DFT results

We ran r²SCAN+U on Nd2NiO4 (Cmce) (remark: 4f moments left out) and found that its d ln M/d ln V is 0.09 and its incompressibility K is 153 GPa.
We ran r²SCAN+rVV10 on Ba2BiMnS5 (Cmc2_1, no. 36) and found that its energy above the convex hull is 43 meV/atom, its atomization energy per atom is 4.35 eV atom⁻¹, its mass density is 4.88 g cm⁻³ and its E_form (SOC) is -1.446 eV atom⁻¹.
We ran PET-MAD-S 1.6 (machine-learned potential) on AgTlSiSe4 (I-4, no. 82) and found that its min. optical phonon freq. at Γ (imag. as negative) is 40.39 cm^-1.
We ran a hybrid's calculation of manganese's light (HSE06 ΔSCF on r²SCAN+U's structure, scaled to measurement) on calcioaravaipaite (Ca2PbAlF9) and found that its luminescence energy of divalent manganese is 2.431 eV.
We ran DFT (r2SCAN) on Ca2CdO3 (Immm, no. 71) and found that its computed energy gap is 2.73 eV.
When gamma-TiAl is calculated with PBEsol+DMFT at 600 K with a fixed double counting, paramagnetic, the Eg (DMFT, paramagnetic) is 0.0 eV, the m*/m_DFT from DMFT is 1.32, the coefficient of the T-linear electronic heat capacity per formula unit in DMFT is 6.0 mJ/(mol K²), the largest single-axis instantaneous local moment from dynamical mean-field theory is 1.66 Bohr magnetons and the largest long-lived local moment along one axis in paramagnetic DMFT is 0.32 Bohr magnetons. In the lab, TiAl (phase not stated) shows a band gap of 0 eV (metallic, no gap).
We ran DFT (r2SCAN) on Li16Ta2ON8 (R-3, no. 148) (at T = 600 K) and found that its lattice thermal conductivity along the a axis is 2.8 W/m-K, its κL,b is 2.8 W/m-K and its κph ∥ c is 2.8 W/m-K.
When RbH5P2O8 (C2/c, no. 15) is calculated with DFT (r2SCAN), the energy above the convex hull is 0.0 meV/atom, the atomization energy per atom is 4.42 eV atom⁻¹ and the mass density is 2.49 g cm⁻³.